Computed values

With r2SCAN meta-GGA, we obtain for Sr2CaWO6 (Pmmn) a hull distance of 65 meV/atom, a crystal binding energy relative to isolated atoms of 6.06 eV/atom, a density ρ of 5.77 g/cc and a DFT+SOC formation energy of -2.988 eV/atom.
With r2SCAN meta-GGA, we obtain for Tl$_{3}$MnSc$_{3}$S$_{8}$ (R-3m) an electric field gradient V$_{zz}$ at Sc of 1.39 ×10²¹ V/m², a Sc-site field-gradient asymmetry parameter of 0.03, an unsigned quadrupole coupling constant (QCC) of Sc of 7.42 MHz and a position of the highest-frequency peak in the scandium NQR spectrum of 1.59 MHz.
With r2SCAN meta-GGA, we obtain for Ho$_{3}$ReO$_{7}$ (C222$_{1}$) (remark: 4f levels left out) a hull distance of 27 meV/atom, a density ρ of 9.25 g/cc and a net non-4f magnetic moment of 0.00 μB per formula unit.
With r²SCAN+U, we obtain for lithium vanadyl phosphate (LiVO(PO$_{4}$)) (Pnma) a hull distance of 0.0 meV/atom and a density ρ of 3.35 g/cc.
With r2SCAN meta-GGA, we obtain for HfNb$_{3}$O$_{6}$ (R-3) a hull distance of 0.0 meV/atom, a crystal binding energy relative to isolated atoms of 7.16 eV/atom, a density ρ of 6.58 g/cc and a DFT+SOC formation energy of -2.893 eV/atom.
Calculations on O substituting for Sb in MgGeSb$_{2}$ (I-42d) (in the growth regime where the defect forms most readily) with r²SCAN+rVV10 with HSE06 band edges yield a formation energy E$_{f}$ of the defect with charge +1 for a Fermi level at the top of the valence band of 2.83 eV, a formation energy E$_{f}$ of the defect with charge 0 for a Fermi level at the top of the valence band of 2.97 eV and a formation energy E$_{f}$ of the defect with charge -1 for a Fermi level at the top of the valence band of 3.19 eV.
Calculations on Cu$_{8}$Zn$_{2}$GaGe (P-1) with MACE-MPA-0 (machine-learned potential) yield a compression modulus of 116 GPa.
With r2SCAN meta-GGA, we obtain for orthorhombic Au2 Cu1 In2 Mg1 Y3 (Amm2) a compression modulus of 84 GPa.
With r²SCAN+rVV10, we obtain for Ag2AsPSe4 (P1) an elastic constant C$_{45}$ of -8.0 GPa, an elastic constant C$_{46}$ of 4.1 GPa and an elastic constant C$_{56}$ of 3.8 GPa.
Calculations on C$_{12}$H$_{20}$AuF$_{6}$N$_{4}$Sb (P-1) with r²SCAN+rVV10 shifted to the HSE06 gap yield a n$_{∞}$ of 1.66, a high-frequency dielectric constant of 2.74, a refractive index at a wavelength of 589 nm of 1.68, a Δn(λ → ∞) of 0.194, a refractive-index anisotropy at 589 nm of 0.216 and an Abbe number (ν$_{d}$) of 34.
Calculations on MgAg$_{3}$In$_{3}$ (R3m) with r2SCAN meta-GGA yield a shear modulus of 9 GPa and a Young's modulus of 26 GPa.
Calculations on CaK$_{2}$Se$_{2}$ (P-3m1) (-0.8% equibiaxial strain in (10-10)) with MS0 yield a calculated E$_{g}$ (direct) of 2.869 eV.
Calculations on Cs$_{4}$TaNb$_{3}$N$_{8}$ (P-4) with LAK yield a direction-averaged hole mass m$_{h}$ (harmonic mean) of 0.656 m_e and a median energy of optical transitions of 5.280 eV.
With r2SCAN meta-GGA, we obtain for Ca$_{2}$Pt$_{2}$Al$_{3}$Sn (Cm) an ε$_{2}$^inter(0.5 eV) of 62, an ε$_{2}$^inter(0.75 eV) of 40, an ε$_{2}$^inter(1 eV) of 24, an ε$_{2}$^inter(1.25 eV) of 18, an ε$_{2}$^inter(1.5 eV) of 16 and an ε$_{2}$^inter(2 eV) of 14.
With r2SCAN meta-GGA, we obtain for the Sc$_{6}$S$_{5}$ (10-1) surface (C2/m) a surface formation energy of 0.70 J m⁻².
With DFT (PBEsol), we obtain for Hf$_{2}$RhNiCu$_{2}$Al$_{2}$ (P-4m2) an average volume per atom of 14.5 A^3/atom.
Calculations on B$_{2}$O$_{2}$S (I4$_{1}$/amd) with r²SCAN+rVV10 yield an average volume per atom of 19.4 A^3/atom.
Calculations on the (100) surface of CrTiMoO6 (P42nm) (ending in 3 O over CrTiMo, from the bulk band edges) with r²SCAN+U yield a surface ionisation energy of 6.82 eV.
Calculations on the Ca$_{2}$N homobilayer with r²SCAN+rVV10 yield an interlayer separation energy of 1.352 J m⁻², an interlayer shear stiffness of 8.3 GPa/nm and an interlayer distance between facing atomic planes of 3.730 Å.
With r²SCAN+rVV10, we obtain for tetragonal HgBeTe2 (P-4m2) an electric field gradient V$_{zz}$ at Be of 0.133 ×10²¹ V/m², a Be-site field-gradient asymmetry parameter of 0.00, an unsigned quadrupole coupling constant (QCC) of Be of 0.170 MHz, a position of the highest-frequency peak in the beryllium NQR spectrum of 0.085 MHz and an electric field gradient V$_{zz}$ at Te of 4.87 ×10²¹ V/m².
With r2SCAN meta-GGA, we obtain for CuNi$_{3}$Se$_{4}$ (P-4m2) a compression modulus of 78 GPa.
Calculations on the EuBN$_{2}$ (01-12) surface (R-3c) (outermost layer Eu, subsurface N) with r2SCAN meta-GGA yield a scalar surface stress ½ Tr f (positive if tensile) of 1.0 N/m.
With r2SCAN meta-GGA, we obtain for Sr$_{2}$CrPt$_{3}$As$_{4}$ (P-4m2) a shear modulus of 39.4 GPa, a Young's modulus of 105 GPa, a ν of 0.33, a density ρ of 9.21 g/cc, an inverse volume compressibility of 100 GPa and an A$_{U}$ of 0.10.
Calculations on CdPuO$_{4}$(OH)$_{2}$ (P1) with r2SCAN meta-GGA yield an average volume per atom of 12.6 A^3/atom.
Calculations on a nanosheet of zirconium nitride iodide (ZrNI) with HSE06 hybrid DFT yield a calculated E$_{g}$ (direct) of 2.895 eV.
With r²SCAN+rVV10 with HSE06 band edges, we obtain for rhombohedral Al$_{2}$O$_{3}$(01-12) on a monoclinic Zn$_{3}$Mo$_{2}$O$_{9}$(101) substrate a valence band offset E$_{v}$(Al$_{2}$O$_{3}$) − E$_{v}$(Zn$_{3}$Mo$_{2}$O$_{9}$) of -0.44 eV and a conduction band offset E$_{c}$(Al$_{2}$O$_{3}$) − E$_{c}$(Zn$_{3}$Mo$_{2}$O$_{9}$) of 3.35 eV.
Calculations on Sr$_{2}$CaNpO$_{6}$ (P2$_{1}$/c) with r²SCAN+U yield a net magnetization of 0.10 μB/atom.
With r²SCAN shifted to the HSE06 gap, we obtain for pyrochlore calcium pyrotantalate a n$_{∞}$ of 2.03, a high-frequency dielectric constant of 4.13, a refractive index at a wavelength of 589 nm of 2.08, an Abbe number (ν$_{d}$) of 30, a direct absorption edge (α = 1 μm⁻¹) of 4.22 eV and a calculated E$_{onset}$ − E$_{g}$ of 0.43 eV.
Calculations on AuSn$_{2}$Bi (Cmcm) with r²SCAN+rVV10 yield an average Bader charge of Au of -0.86 e, an average Bader charge of Sn of 0.47 e and an average Bader charge of Bi of -0.07 e.
With r2SCAN meta-GGA, we obtain for Hf$_{2}$TiN$_{2}$ (Pnma) an average volume per atom of 13.0 A^3/atom.
With MS2, we obtain for lorándite TlAsS$_{2}$ a calculated energy gap of 1.85 eV. Experiment gives it a band gap of 2.25 eV (lorandite, single crystal, polarized optical spectroscopy).
Calculations on BaHfWN$_{4}$ (P2$_{1}$/m) with r2SCAN meta-GGA yield a hole effective mass along [010] of 0.57 m_e, an effective hole mass 15° away from the [10−1] direction of 8.2 m_e and a [101] hole mass of 45 m_e.